Simulation summary

## eulytine (Bi4Si3O12)
r²SCAN results
largest Pockels coefficient: 0.48 pm/V
largest n3r: 3.73 pm/V
largest n3r over the permittivity along the field: 0.24 pm/V
refractive index: 1.985
lab value: refractive index = 2.06 (quoted scintillator value)

## BeCdSn2As4 in I-42m, #121
r2SCAN+SOC results
remark: The undoped crystal's own electrons and holes change the coefficient by 10 μV/K or more up to 10¹⁹ per cm³ at 600 K and up to 10²⁰ at 900 K, and the second set's often at heavier doping and lower temperature too. Those values, of which some even have their sign reversed, hang on the gap, and on giving electrons and holes the same relaxation time. r2SCAN usually makes a gap too narrow. HSE06 gives these bands a gap of 0.60 eV
undoped Seebeck coefficient (a, 300 K): -284 μV/K
undoped Seebeck coefficient (a, 600 K): -191 μV/K
undoped Seebeck coefficient (a, 900 K): -147 μV/K
undoped Seebeck coefficient (c, 300 K): -294 μV/K
undoped Seebeck coefficient (c, 600 K): -160 μV/K
undoped Seebeck coefficient (c, 900 K): -103 μV/K

## Zr2Ni3 in Cmce, #64
r²SCAN results
states at the Fermi level: 1.02 per eV per atom

## B19 NbPt, -1.6% strain applied along the [001] axis
SG4 results
lowest optical phonon at the zone centre (negative if imaginary): 86.66 cm⁻¹